With r²SCAN, we obtain for rhombohedral Zn2In2Ga15 in R-3m, #166 an interband ε2 (0.5 eV) of 232, an interband ε2 (0.75 eV) of 130, an interband ε2 (1 eV) of 96, an interband ε2 (1.25 eV) of 77, an interband ε2 (1.5 eV) of 54 and an interband ε2 (2 eV) of 29.

With HSE06 + spin-orbit coupling, we obtain for CB electrons in monoclinic AsPO5 in C2/c, #15 a highest power factor over relaxation time (300 K) of 3.6 ×10¹⁰ W/(m K² s), a highest power factor over relaxation time (600 K) of 9.7 ×10¹⁰ W/(m K² s) and a highest power factor over relaxation time (900 K) of 18 ×10¹⁰ W/(m K² s).

With optB88-vdW, we obtain for a neutral H interstitial in HgO in C2/c (36-atom cell, Hg-rich) (remark: doubtful: it includes the strain energy of another functional's geometry) a defect formation energy of -0.10 eV.

Calculations on orthorhombic ordered In0.25Ga0.75N in Pmc21, #26 with r2SCANh yield a calculated band gap of 2.18 eV. When In0.25Ga0.75N (alloy, P63mc) is measured, the band gap is 2.55 eV (film, 105 nm, 295 K, optical transmission).

With r²SCAN, we obtain for monoclinic Ag7Se3F in Cm, #8 a resistivity times mean free path along worst axis of 316 ×10⁻¹⁶ Ω m².

Calculations on hexagonal NiVP2 in P63/mmc, #194 with r²SCAN yield a density of 5.556 g/cm³, a mean distance to the nearest neighbour of 2.314 Å, a lattice constant a of 3.285 Å, a lattice constant c of 10.97 Å and a mean distance from the V site to its 8 nearest neighbours of 2.484 Å.

Calculations on monoclinic PoSe2 in C2/m, #12 with DD-r2SCANH yield a calculated smallest direct gap of 1.067 eV.

Calculations on Sr3Ga4O9 in P-1 with r²SCAN yield a mean Bader basin volume (Sr) of 18.2 Å³, a mean Bader basin volume (Ga) of 9.0 Å³ and a mean Bader basin volume (O) of 16.8 Å³.

With r²SCAN, we obtain for K2RhO3 in Immm an energy of formation of -1.22 eV per atom.

With r2SCAN+U+rVV10, we obtain for CuCoBr4 in I-4 an electron mass (in the ab plane) of 8.7 m_e and an electron mass (along c) of 6.7 m_e.

Calculations on orthorhombic Cu3TaTe2Se2 in Cmm2, #35 with an independent-particle absorption spectrum (r2SCAN+rVV10, shifted to HSE06's gap) yield a calculated height of the onset of absorption above the band gap of 0.70 eV, a birefringence at 589 nm of 0.186 and a refractive index at 589 nm of 3.26.

Calculations on La2SbAs in R-3m with r2SCAN+rVV10 yield a volume of 32.0 Å³ per atom.

With WC, we obtain for Sr2Mg2Au2Si3Ge in C2 a volume of 20.6 Å³ per atom.

Calculations on tetragonal NdFeSi in P4/nmm, #129 with r²SCAN yield an interband ε2 (0.5 eV) of 73, an interband ε2 (0.75 eV) of 37, an interband ε2 (1 eV) of 26, an interband ε2 (1.25 eV) of 22, an interband ε2 (1.5 eV) of 19 and an interband ε2 (2 eV) of 14.

Calculations on monoclinic ZnCoTe3O8 in C2, #5 with r2SCAN+U yield a mean electron mass of 3.60 electron masses.

Calculations on orthorhombic RuI2Br in Amm2, #38 with r2SCAN+rVV10 yield a permittivity at 633 nm (ε1) of 8.4 and a permittivity at 633 nm (ε2) of 5.0.

With r2SCAN+rVV10 with HSE06 band edges, we obtain for the point defect F(S) in triclinic ordered Sb2Se0.75S2.25 in P-1, #2 (site 2i at 0.06 0.06 0.38, in the growth that favours it most) (remark: further charges may be stable) a formation energy with Fermi level at valence band top (charge +1) of -0.53 eV, a formation energy with Fermi level at valence band top (charge 0) of 0.77 eV and a formation energy with Fermi level at valence band top (charge -1) of 1.90 eV.

With HSE06, we obtain for ZnIn2CrCl6 in Cm a calculated least direct gap of 3.30 eV.

Calculations on the (01-12) surface of CaPdF6 in R-3 (ending in F over 2 F, from the bulk band edges) with r²SCAN yield a surface ionization energy of 9.18 eV.

With r2SCAN+U+rVV10, we obtain for monoclinic TlBaCu2Cl6 in C2/c, #15 a band centre from the Fermi level (filled shells, Cu 3d) of -3.08 eV, an electrons per atom (filled shells, Cl 3p) of 5.6 and a band centre from the Fermi level (filled shells, Cl 3p) of -3.09 eV.

With r2SCAN+rVV10, we obtain for Al6Ge5(10-11) covered by trigonal GeO2(10-10) a shortest distance across of 1.78 Å.

With HSE06, we obtain for monoclinic Rb3Nd2YO6 in C2/m, #12 (remark: 4f levels left out) a calculated least direct gap of 4.96 eV.

Calculations on antiperovskite MgNi3C with r²SCAN yield an interband ε2 (3 eV) of 11 and an interband ε2 (5 eV) of 4.7.

With r²SCAN, we obtain for monoclinic Ca2Pd2Ga in C2/c, #15 (remark: metallic, and in good metals electrons carry most of the heat) a bulk over shear modulus of 2.28, a longitudinal sound speed of 4.37 km/s, a transverse sound speed of 2.30 km/s, a mean sound speed of 2.57 km/s, a Debye temperature of 276 K and a minimum lattice thermal conductivity of 0.65 W/(m K).

With r2SCAN+rVV10, we obtain for RbAgPuBr6 in P-31c a sizes of spin moments (with spin-orbit coupling, Pu) of 3.83 μB.

Calculations on half-Heusler LiMgP in F-43m with r²SCAN yield a bulk modulus of 57 GPa.

Calculations on tetragonal MgCdSn2Sb4 in I-4, #82 with PET-OMat-S (machine-learned potential) yield a volume of 36.1 Å³ per atom.

With r2SCAN+rVV10, we obtain for amorphous Zn64Sn31In5 oxide (remark: a learned potential made the glass) a harmonic heat capacity (500 K) of 0.501 J/(g K) and a harmonic heat capacity (600 K) of 0.515 J/(g K).

With r²SCAN, we obtain for Ti6CoSe2 in P-62m an electrons per atom (filled shells, Ti 3d) of 3.0, a band centre from the Fermi level (filled shells, Ti 3d) of -1.65 eV, an electrons per atom (filled shells, Co 3d) of 7.8, a band centre from the Fermi level (filled shells, Co 3d) of -2.31 eV, an electrons per atom (filled shells, Se 4p) of 4.5 and a band centre from the Fermi level (filled shells, Se 4p) of -5.91 eV.

Calculations on RhPt5B3 in C2/m with r²SCAN yield a mean Bader charge (Rh) of 0.01 e, a mean Bader charge (Pt) of -0.23 e and a mean Bader charge (B) of 0.37 e.

With r²SCAN, we obtain for orthorhombic Pd2CuAu3 in Cmmm, #65 a nearest neighbours (Cu–Au) of 2.72 Å and a nearest neighbours (Pd–Au) of 2.75 Å.

Calculations on the point defect F(O) in trigonal LiInMo3O8 in P3m1, #156 (site 3d at 0.16 0.84 0.78, in the growth that favours it most) with r2SCAN with HSE06 band edges (remark: further charges may be stable) yield a formation energy with Fermi level at valence band top (charge +1) of -1.03 eV.